Compound  Symmetry  System  Theory  Result  measured
TiBrClF  P42mc  -  r²SCAN+rVV10  cell volume per atom 21.7 Å³ per atom  -
KMgAs  P63/mmc  -  r²SCAN+rVV10  G-modulus 21 GPa; elastic modulus (E) 51 GPa  -
SrGaGe  P-6m2  -  r2SCAN  frequency of the lowest-lying optic mode at the zone centre -56 1/cm; frequency of the highest optical mode at q = 0 neglecting LO–TO splitting 261 1/cm  -
Ho3Ru2Ge3  Cmcm  -  r²SCAN+rVV10, from the Fermi surface  average plasma frequency 2.21 eV  -
ZnGeAsP  P2  -  HSE06  formation enthalpy -0.24 eV/atom  -
ScNb4C5  I4/mmm  -  r2SCAN  formation enthalpy -0.68 eV/atom  -
Mn2FeReO6  P1  -  r²SCAN+U  calculated Eg 0.50 eV  -
ordered Mg0.5Zn0.5O  P-6m2  -2% (0001) biaxial strain  CHGNet 0.3.0 (machine-learned potential)  ΔE vs. the undeformed cell 6.702 meV per atom; average in-plane stress (tensile positive) -4.686 GPa  -
ordered In0.75Ga0.25P  I-42m  start: r²SCAN  GW (G₀W₀@r²SCAN)  calculated Eg 1.64 eV  In0.75Ga0.25P (P63mc): band gap 1.6 eV (nanostructure, 10 K, photoluminescence assigned to band-to-band emission)
ZrNi4In  F-43m  -  r2SCAN  maximum on-site magnetic moment 0.08 Bohr magnetons; magnetisation μ0M 0.03 T; magnitude of the spin polarization at the Fermi level 19 %  -
LaMn2TaO6  P42/n  double counting: following, kelvin: 600  PBEsol+DMFT at 600 K  magnetic-ion contribution to the states at the poorer edge of the DMFT gap (0 if there is no gap or a wide band sets it) 1 %  -
(PCl3)(P4O9)  R3m  -  r²SCAN+D4  mass density 2.11 g cm⁻³; decomposition energy (negative if stable) 56 meV per atom  -